TiCaF$_5$ (C2/c, no. 15) / r2SCAN+U / vibrational entropy (50 K) 14.7 J/(mol K) / vibrational entropy (100 K) 51.1 J/(mol K) / vibrational entropy (200 K) 121.1 J/(mol K) / vibrational entropy (298 K) 176.4 J/(mol K) / vibrational entropy (600 K) 287.0 J/(mol K) / vibrational entropy (1000 K) 373.8 J/(mol K)
Cu$_6$OF$_{11}$ (P1, no. 1) / r2SCAN / energy above hull 44 meV/atom / cohesive energy 3.67 eV/atom / states at Fermi level 0.06 per eV per atom / unenhanced Sommerfeld coefficient 2.5 mJ/(mol K²) / density 5.01 g/cm³
CdCl$_2$ (R-3m, no. 166) / r2SCAN+rVV10 / vibrational entropy (50 K) 17.1 J/(mol K) / vibrational entropy (100 K) 43.5 J/(mol K) / vibrational entropy (200 K) 84.9 J/(mol K) / vibrational entropy (298 K) 112.8 J/(mol K) / vibrational entropy (600 K) 163.5 J/(mol K) / vibrational entropy (1000 K) 201.6 J/(mol K); vs experiment: standard entropy 115.3 J/(mol K) (298.15 K, evaluated compilation)
Ag7CuI8 (F-43m), element: Ag / r2SCAN+rVV10, harmonic, at constant volume / harmonic heat capacity at 298 K by r2SCAN 392 J/(mol K)
Bi$_2$S$_3$O$_{12}$ (C2/c, no. 15) / r2SCAN / vibrational entropy (50 K) 44 J/(mol K) / vibrational entropy (100 K) 121 J/(mol K) / vibrational entropy (200 K) 250 J/(mol K) / vibrational entropy (298 K) 350 J/(mol K) / vibrational entropy (600 K) 578 J/(mol K) / vibrational entropy (1000 K) 774 J/(mol K)
Fe$_5$MoTa$_6$ (Cmmm, no. 65) / r2SCAN / energy above hull 61 meV/atom / cohesive energy 6.44 eV/atom / states at Fermi level 0.68 per eV per atom / unenhanced Sommerfeld coefficient 19.1 mJ/(mol K²) / density 13.72 g/cm³ / formation energy with spin-orbit coupling -0.063 eV/atom
Ag$_8$Te$_2$S (C2/m, no. 12) / r2SCAN / energy above hull 98 meV/atom / cohesive energy 2.76 eV/atom / states at Fermi level 0.29 per eV per atom / unenhanced Sommerfeld coefficient 7.4 mJ/(mol K²) / density 8.13 g/cm³ / formation energy with spin-orbit coupling 0.012 eV/atom
AlHg$_2$CuSe$_4$ (I-4, no. 82) / r2SCAN+rVV10 / vibrational entropy (50 K) 71.2 J/(mol K) / vibrational entropy (100 K) 148.0 J/(mol K) / vibrational entropy (200 K) 260.0 J/(mol K) / vibrational entropy (298 K) 332.8 J/(mol K) / vibrational entropy (600 K) 468.0 J/(mol K) / vibrational entropy (1000 K) 569.6 J/(mol K)